Calculated properties

1. silica (SiO2) (C2/c): a learned potential, harmonic, on a structure that the potential relaxed and DFT didn't ω_upper/ω_lower of the lowest phonon gap (MLIP, 1 if none) 1.2, zero-point vibrational energy (ZPVE) from a machine-learning interatomic potential 107.0 meV atom⁻¹, harmonic lattice entropy at 298 K from ML force field phonons 38.7 J/(mol K); vs measured: SiO2 (phase not stated): standard entropy = 42 J/(mol K) (298 K)
2. Mn5Fe5Si2C2 (Cmcm): r2SCAN convex hull distance ΔE_hull 38 meV atom⁻¹, crystal binding energy relative to isolated atoms 4.71 eV per atom, density of states at the Fermi energy 0.46 per eV per atom, Sommerfeld constant without mass enhancement 15.3 mJ/(mol K²), calculated density 6.85 g/cm^3
3. NiAs-type titanium monoselenide (TiSe), biaxial ε∥ = -2%, (11-20) plane: PBEsol+DMFT γel 4.102 mJ/(mol K²)
4. AgBiGeTe3 (Imm2): r2SCAN+rVV10 convex hull distance ΔE_hull 63 meV atom⁻¹, crystal binding energy relative to isolated atoms 2.98 eV per atom, density of states at the Fermi energy 0.03 per eV per atom, Sommerfeld constant without mass enhancement 0.48 mJ/(mol K²), calculated density 7.57 g/cm^3, spin-orbit-corrected formation energy per atom -0.070 eV per atom
5. Sr6CdZr(BO3)6 (R-3): harmonic phonons in HSE06 (as a correction to r2SCAN's) vibrational entropy at 298 K (HSE06) 653 J/(mol K), HSE06 harmonic constant-volume heat capacity CV at 298 K 547 J/(mol K), upper edge divided by lower edge of the lowest-frequency gap in the HSE06 phonon spectrum (set to 1 without a gap) 1.03, HSE06 hybrid-functional frequency of the top Gamma-point mode excluding the LO shift 1367 cm-1, HSE06 most negative phonon frequency (0 if no imaginary modes) 0 cm-1, lowest zone-center optical phonon frequency (HSE06, imaginary shown as negative) 66 cm-1
6. PdRuF5 (P-1): r2SCAN convex hull distance ΔE_hull 78 meV atom⁻¹, crystal binding energy relative to isolated atoms 3.75 eV per atom, density of states at the Fermi energy 0.21 per eV per atom, Sommerfeld constant without mass enhancement 3.50 mJ/(mol K²), calculated density 5.16 g/cm^3
7. AgCuHgSiSe4 (I-4): r2SCAN CV,m at 50 K 84.0 J/(mol K), CV,m at 100 K 138.4 J/(mol K), CV,m at 200 K 176.0 J/(mol K), CV,m at 298 K 188.0 J/(mol K), CV,m at 600 K 196.8 J/(mol K), CV,m at 1000 K 198.4 J/(mol K)
8. Y6Rh5In (Immm): r2SCAN convex hull distance ΔE_hull 65 meV atom⁻¹, crystal binding energy relative to isolated atoms 5.31 eV per atom, density of states at the Fermi energy 0.55 per eV per atom, Sommerfeld constant without mass enhancement 15.5 mJ/(mol K²), calculated density 7.67 g/cm^3
9. Ag4Zn3Al (P4/mmm): r2SCAN convex hull distance ΔE_hull 31 meV atom⁻¹, crystal binding energy relative to isolated atoms 2.46 eV per atom, density of states at the Fermi energy 0.22 per eV per atom, Sommerfeld constant without mass enhancement 4.08 mJ/(mol K²), calculated density 8.67 g/cm^3
10. Sc3Co2Zn (P4/mmm): PBEsol+DMFT γel 13.548 mJ/(mol K²)
11. SrCaSn (Pnma): r2SCAN equilibrium volume at 300 K 35.52 Å^3/atom, mass density at 300 K 3.84 g/cm^3, static bulk modulus B0 32 GPa, incompressibility at 0 K 32 GPa, incompressibility at 300 K 30 GPa, Cp at 300 K 74.1 J/(mol K); vs measured: volume = 35.12 Å³/atom (diffraction)
12. rhombohedral barium titanate (BaTiO3), pressurized to 10 GPa: PBEsol directionally averaged linear coefficient of thermal expansion (CTE) at 300 K 11.12 ppm/K, average Grüneisen parameter at 300 K 2.689, isobaric heat capacity Cp at T = 300 K 102.30 J/(mol K), entropy at 298.15 K 102.65 J/(mol K); vs measured: BaTiO3 (P4mm) at ambient pressure: linear thermal expansion coefficient = 10 10⁻⁶/K (typical commercial ceramic), heat capacity = 24.49 cal/(mol K) (298 K), standard entropy = 25.8 cal/(mol K) (298 K); BaTiO3 (tetragonal perovskite, P4mm) at ambient pressure: Grüneisen parameter = 1 (293 K)